Formula, Symmetry, System, Functional, Remark, Result, lab value
half-Heusler ZrRhSb, -, -, r²SCAN, -, ε_inf 15.04, -
Na2PdO2, Immm, -, HSE, -, calculated E_gap 3.14 eV, -
hexagonal La3CuGeS7, No. 173, -, "r2SCAN, of the electrons alone, at long wavelengths", -, optical refractive index 2.591; optical birefringence 0.049, -
Sc2CuGa3, I-42d, -, HSE06 with spin-orbit coupling, -, calculated E_gap 0.00 eV, -
LiTi2Cl6, R3, -, r2SCAN+U+rVV10, -, ρ 2.71 g cm⁻³, -
orthorhombic InB3N4, No. 44, -, r2SCAN+D3(BJ), -, E_f -0.17 eV atom⁻¹, -
tetragonal MgHg2Cd2Te5, No. 119, -, r²SCAN, -, volume 35.0 Å^3/atom, -
monoclinic LiBa2ReN4, No. 11, -, HSE, -, calculated direct gap E_g^dir 2.83 eV, -
hexagonal diamond silicon, No. 194, 2 GPa, GGA-PBEsol, without LO-TO splitting, ω_max(Γ) 514 cm-1, "Si (4-layer polytype, P63/mmc) at ambient pressure: highest zone-centre phonon = 516 cm⁻¹ (powder, Raman at room temperature)"
Cs2NiF6, Fm-3m, -, PET-MAD-S 1.6+D3(BJ) (machine-learned potential), -, volume 19.0 Å^3/atom, -
monoclinic iron(II) iodide, No. 12, "double counting: following, kelvin: 600", "PBEsol+DMFT at 600 K, paramagnetic", -, "E_g (DMFT, paramagnetic) 2.6 eV; max. long-lived local moment m_z (DMFT, PM phase) 3.9 μ_B; maximum DMFT instantaneous local moment √⟨m_z²⟩ 3.89 μ_B", -
trigonal MgBe2N2, No. 164, +1% uniaxial deformation along [0001], GGA-PBEsol, -, a 2.945 Å; c-axis lattice parameter 5.131 Å; ρ 3.030 g cm⁻³; average distance from each atom to its closest neighbor 1.857 Å; shortest Be–X distance (X in the first shell) 1.767 Å; maximum first-shell bond length around beryllium 1.808 Å, "unstrained MgBe2N2 (P-3m1): a = 2.955, c = 5.088 Å (diffraction)"
hexagonal Ta2VN3, No. 187, -, GGA-PBEsol, -, volume 10.0 Å^3/atom, -
antifluorite potassium selenide, -, -, "an independent-particle absorption spectrum (r2SCAN, shifted to HSE06's gap)", -, optical birefringence at 589 nm 0.000; refractive index n (λ = 589 nm) 1.89; calculated absorption onset relative to the band gap 0.12 eV, -
cubic zinc selenide, -, -0.8% uniaxial deformation along [001], PET-OMAD-S+D3(BJ) (machine-learned potential), -, volume 21.6 Å^3/atom, unstrained ZnSe (F-43m): volume = 22.76 Å³/atom (diffraction)
zinc-blende MnSe, F-43m, -, r2SCAN+rVV10, -, volume 24.5 Å^3/atom, volume = 24.64 Å³/atom (diffraction)
Lu(OH)2Cl, P21/m, -, "the static χ⁽²⁾, static, by perturbation theory", -, maximum co-polarised NLO coefficient d in the static limit 0.00 pm/V; static Kurtz–Perry effective NLO coefficient d_KP 0.00 pm/V, -
orthorhombic BaVO3F, No. 62, -, HSE, -, calculated direct gap E_g^dir 4.63 eV, -
hexagonal tungsten disulfide, No. 194, +3% uniaxial deformation along [1-100], PBE+D3(BJ), -, lowest optical-branch frequency at the BZ center (negative for an imaginary mode) 28.22 cm-1, -
monoclinic LiBeN, No. 14, "gap: HSE06, wavelength: 589, thickness: 500", "an independent-particle absorption spectrum (r2SCAN+rVV10, shifted to HSE06's gap)", -, calculated absorption onset relative to the band gap 0.84 eV; refractive index n (λ = 589 nm) 2.04; optical birefringence at 589 nm 0.091, -
orthorhombic SrCaPt2, No. 38, -, GGA-PBEsol, -, net spin moment 0.00 μB/atom, -
KO3Cl phase II, No. 160, -, MS2, -, E_f -0.66 eV atom⁻¹, "KO3Cl (P21/m): formation enthalpy = -397.7 kJ/mol, or -0.8244 eV/atom (298.15 K, National Bureau of Standards evaluation of thermochemical measurements)"
γ-gallium selenide, No. 160, "free-standing 2D crystal, layer count 2", PET-OMat-S+D3(BJ) (machine-learned potential), -, energy of cleavage 0.31 J m-2, -
tetragonal TiTaWAl5, No. 123, -, r²SCAN, -, volume 15.7 Å^3/atom, -
RhIrAl2, P4/mmm, -, r²SCAN, -, mean density of states in a window of roughly ±0.2 eV centred on E_F 0.241 states/eV per atom; ⟨v_F⟩ 4.786 10⁵ m/s; Hill-averaged shear modulus G_H 113.0 GPa; VRH-averaged elastic modulus E 291.7 GPa; elastic tensor component C11 356.1 GPa; elastic tensor component C12 167.0 GPa, -
orthorhombic V2ReAl2Si4, No. 21, -, r²SCAN, -, ρ 6.36 g cm⁻³; E_compound − E_competing phases 47 meV/atom; cohesive energy (E_coh) 5.17 eV atom⁻¹; DOS at E_F 0.46 per eV per atom, -
hexagonal V3MoP4, No. 187, -, r²SCAN, -, volume 13.6 Å^3/atom, -
orthorhombic Mn2BiSb, No. 59, -, "phonons alone in PBEsol, with the spins held in order, at 300 K", relaxed again to an a axis 6% shorter than its try's, phonon-limited electron mean free path at room temperature 8.1 nm; phonon-limited electrical resistivity at room temperature 19.29 μΩ-cm, -
monoclinic Na2FeVO4, No. 10, -, r2SCAN+U, -, calculated direct gap E_g^dir 1.17 eV, -
tetragonal Rh2CoGe, No. 139, -, GGA-PBEsol, -, calculated E_gap 0.00 eV, -
rhombohedral LaAu2Sn, No. 166, spin-paired calculation, r²SCAN, -, ρ 11.19 g cm⁻³; cohesive energy (E_coh) 4.28 eV atom⁻¹; DOS at E_F 0.38 per eV per atom, -
triclinic CsAgCu2Te2, No. 2, -, r2SCAN+rVV10, -, ρ 6.51 g cm⁻³; E_compound − E_competing phases 13 meV/atom; cohesive energy (E_coh) 3.31 eV atom⁻¹, -